Simulation summary

formula  symmetry  system  functional  Pourbaix decomposition energy at pH 7 and 0 V [eV/atom]  fraction of non-O, non-H atoms dissolved or released as gas at pH 7 and 0 V [%]  volume ratio of oxygen-containing solid products to the parent phase at pH 7 and 0 V
SrCeH4  P4/mmm  pH: 7  a Pourbaix diagram (r²SCAN, with tabulated energies of ions and oxides)  1.45  100  0.0
Zr<sub>2</sub>Ga  I4/mcm  pH: 7  a Pourbaix diagram (r²SCAN, with tabulated energies of ions and oxides)  3.89  0.00  1.6